Calculated properties

Within derived from G0W0@r2SCAN, AsLaLi₃Sb in P2/m, #10 (gap: G0W0, wavelength: 1064, thickness: 500) is found to have a calculated G₀W₀ quasiparticle band gap of 0.65 eV. Within r2SCAN+rVV10, Au₃K₃P₂ in R3̄m, #166 is found to have a ρ of 6.16 g/cm^3 and a cohesive energy Ec of 3.20 eV/atom. Os₂Pa in Fd3̄m, #227 was studied in r2SCAN, where its magnetic moment equals 0.00 μ_B/atom. Within r2SCAN, Br₄NaSc in P2/c, #13 is found to have an average volume per atom of 29.9 A^3/atom. Be₂CuNi₂Si in P3̄m1, #164 was studied in r2SCAN, where its ρ equals 6.43 g/cm^3, its energy above the lowest-energy combination of other phases equals 23 meV/atom, its cohesive energy Ec equals 4.61 eV/atom and its density of states at the Fermi level equals 0.34 per eV per atom. HfPdAu2 in Pmmn was studied in r2SCAN, where its average volume per atom equals 17.2 A^3/atom. Li₃O₄Os in Cmmm, #65 was studied in r2SCAN, where its average volume per atom equals 8.7 A^3/atom. Ga₂Ge₄Mn₆Zr in P6/mmm, #191 was studied in r2SCAN, where its max. atomic moment equals 2.48 μ_B, its magnetic polarization J equals 0.81 T, its magnitude of the spin polarization at the Fermi level equals 26 % and its magnetic energy difference ΔE = E_other − EFM (lowest-energy other order) equals 21 meV per magnetic atom. Within HSE06, CuLi₃S₂ in Ibam, #72 is found to have a calculated VBM–CBM gap of 3.36 eV. rock-salt strontium sulfide in Fm3̄m, #225 was studied in PBEsol, where its average volume per atom equals 26.7 A^3/atom. In the lab, SrS (Fm-3m) shows a volume of 27.27 Å³/atom (diffraction). mercury telluride in F4̄3m, #216 was studied in r2SCAN, where its lattice constant a equals 6.578 angstrom, its ρ equals 7.659 g/cm^3, its mean nearest-neighbor separation equals 2.848 angstrom, its minimum first-shell coordination distance d_min of Te equals 2.848 angstrom and its largest Te–ligand distance in the first coordination shell equals 2.848 angstrom. Measurements on it find a = 6.429 Å (sphalerite, 298 K) and a density of 8.081 g/cm³ (single crystal, 290 K). Within HSE06@PBE, LiPb2O6I in Fm-3m (+3% biaxial strain in the (111) plane) is found to have a calculated VBM–CBM gap of 3.85 eV. Within PBEsol, B2 ScAl in Pm-3m is found to have a resistivity ρ at 300 K of 15.8 μΩ·cm. N₃TiVZr in P3m1, #156 was studied in LDA, where its D(E) averaged from about 0.2 eV below to about 0.2 eV above EF equals 0.512 states/eV per atom. Within PBE, La3Al in P4/mmm is found to have a magnetic moment of 0.00 μ_B/atom. Within HSE06, IIrTe in P6₃mc, #186 is found to have a calculated VBM–CBM gap of 1.47 eV. Cl₄Te₃Zr₂ in P1, #1 was studied in r2SCAN+rVV10, where its magnetic moment equals 0.00 μ_B/atom. Within PBEsol+DMFT at 600 K with a fixed double counting, paramagnetic, Co₄Ge₄La₃ in I4/mmm, #139 (double counting: fixed, kelvin: 600) is found to have an energy gap from paramagnetic DMFT of 0.0 eV, a DMFT mass enhancement 1/Z of 1.8, a Sommerfeld constant per formula unit calculated within DMFT of 68.2 mJ/(mol K²), a maximum single-axis long-lived local moment of the paramagnetic phase from DMFT of 0.5 μ_B and a largest unscreened (instantaneous) local moment along one axis within DMFT of 1.49 μ_B. Ag₃Cl₄K in Pm3̄m, #221 was studied in PBE, where its transverse sound velocity vt of the polycrystalline aggregate equals 1.485 km s⁻¹ and its Debye temperature ΘD from the average sound velocity equals 173.0 K. Within r2SCAN+rVV10, cubic barium zirconate is found to have a magnetic moment of 0.00 μ_B/atom. Within mBJ, As₂Cd₂Sr in P3̄m1, #164 is found to have a calculated lowest direct band-gap energy E_dir of 1.129 eV. trirutile lithium hexafluorotitanate was studied in r2SCAN+rVV10, where its minimum optical phonon frequency at q = 0 equals 63 cm⁻¹ and its highest zone-centre vibrational frequency including the LO shift equals 724 cm⁻¹. Li2GeF6 in P42/mnm was studied in r2SCAN, where its G equals 35.1 GPa and its Young's modulus equals 88 GPa. Within r2SCAN, Ni6Al2B in Fm-3m is found to have a ρ of 7.24 g/cm^3, an energy above the lowest-energy combination of other phases of 13 meV/atom, a cohesive energy Ec of 5.04 eV/atom and a density of states at the Fermi level of 0.53 per eV per atom. Within r2SCAN, Al₂Cu₃Gd in Cmmm, #65 is found to have a heat of formation of -0.42 eV/atom. BaMg₂P₂ in P3̄m1, #164 was studied in PET-OMAD-S (machine-learned potential), where its K0 equals 54 GPa. NiPtRu₂ in P4mm, #99 was studied in WC, where its D(E) averaged from about 0.2 eV below to about 0.2 eV above EF equals 1.247 states/eV per atom and its mean magnitude of the group velocity on the Fermi surface equals 3.680 10⁵ m/s. Within r2SCAN, PdNi3Si4 in R3 is found to have a calculated VBM–CBM gap of 0.00 eV. Within r2SCAN, CsCl-type MgPd (under biaxial strain of +1% in the (001) plane) is found to have a D(E) averaged from about 0.2 eV below to about 0.2 eV above EF of 0.352 states/eV per atom, an intraband plasma frequency ωp (isotropic average) of 7.555 eV, a basal-plane Drude plasma energy ħω_p of 8.174 eV, a c-axis unscreened plasma energy of 6.135 eV, a mean ρ0 × λ over crystal directions of 9.047 10⁻¹⁶ Ω m² and a basal-plane ρλ of 7.991 10⁻¹⁶ Ω m². Within PBEsol, CMoTi in P3m1, #156 is found to have a heat of formation of -0.52 eV/atom. Within PBE, NaO₄Rh₃ in Pm3̄n, #223 is found to have a max. atomic moment of 0.33 μ_B, a magnetic polarization J of 0.22 T, a magnitude of the spin polarization at the Fermi level of 41 % and a magnetic energy difference ΔE = E_other − EFM (lowest-energy other order) of 4 meV per magnetic atom. Ce₂H₂N₂Pd in I4/mmm, #139 was studied in r2SCAN, where its ρ equals 7.24 g/cm^3, its cohesive energy Ec equals 4.83 eV/atom and its density of states at the Fermi level equals 0.25 per eV per atom.